DFT results

With PET-OMAD-S (machine-learned potential), we obtain for SiC (space group P3m1) (under uniaxial strain of +1.5% in the [11-20] direction) (remark: without LO-TO splitting) an ω_max(Γ) of 905 cm⁻¹. Experimentally, unstrained SiC (3C (zinc blende), F-43m) has a highest zone-centre phonon of 797.5 cm⁻¹ (292 K, FTIR reflectance).

Calculations on the IrMn3Hf2(20-25) surface (space group R-3m) with r2SCAN meta-GGA yield a surface energy γ of 2.38 J/m2.

Calculations on Ga3TcMg2 (space group R-3m) with r2SCAN meta-GGA yield a resistivity–mean free path product along the worst axis of 23.4 ×10⁻¹⁶ Ω m² and a spin polarisation of the current of -13 %.

Calculations on FeBaF6 (space group R-3m) with r2SCAN+U yield a principal component of the electric field gradient at the barium site of 0.87 ×10²¹ V/m², a η of the EFG at Ba of 0.00, a magnitude of the Ba quadrupole coupling constant of 4.96 MHz, a frequency of the uppermost Ba NQR line of 2.48 MHz, a principal component of the electric field gradient at the iron site of -1.11 ×10²¹ V/m² and a η of the EFG at Fe of 0.00.

Calculations on C6H3B3F9K3 (space group P-1) with r2SCAN+rVV10 yield a nearest-neighbour bond length d(C–H) of 1.09 Å, a nearest-neighbour C–C distance of 1.40 Å, a nearest-neighbour bond length d(B–F) of 1.42 Å and a nearest-neighbour bond length d(K–F) of 2.57 Å.

Calculations on a film of CoSi2 on GaP (001) with r2SCAN with HSE06 band edges (remark: this method failed a lab check: a barrier's change between two contacts on one III–V crystal; this method failed a lab check: a barrier's change between two nitrides or other such compounds on Si or Ge) yield an electron injection barrier of 1.32 eV and a hole injection barrier of 0.917 eV.

Calculations on CrK2S3 (space group C2/c) with HSE06 hybrid DFT yield a calculated energy gap of 1.17 eV.

Calculations on the PtRh3(100) surface (space group I4/mmm) (5.7 Å thick layer) with r2SCAN meta-GGA yield a surface energy γ of 2.46 J/m2.